Calculated properties

Compound & Symmetry & Case & Theory & Remark & Result & lab value \\
\hline
CsGaSe3 & Cc & - & DD-r2SCANH & - & calculated band gap 3.57 eV & CsGaSe3 (monoclinic, one-dimensional chains with diselenide units, P21/c): band gap = 2.17 eV (powder, UV/vis diffuse reflectance) \\
amorphous Si50Al40Ge10 oxide & - & - & r2SCAN+rVV10 & a learned potential made the glass & electronic dielectric constant 2.45; static dielectric constant 5.55 & - \\
amorphous ZrO2 & - & interstitial Br, mean over sites & HSE06 hybrid DFT & this method missed its lab check; a learned potential made the glass; only 1 of 6 sites gave a value & vertical level above valence band (charge -1 to 0) 0.17 eV; vertical level below conduction band (charge -1 to 0) 4.81 eV & - \\
Ti$_{5}$Ru & Cmmm, #65 & +1% uniaxial strain along [100] & CHGNet 0.3.0 (machine-learned potential) & doubtful: it relaxed to a cell whose proportions differ from the given one's by over 8%; without LO-TO splitting & top optical phonon 199 cm⁻¹ & - \\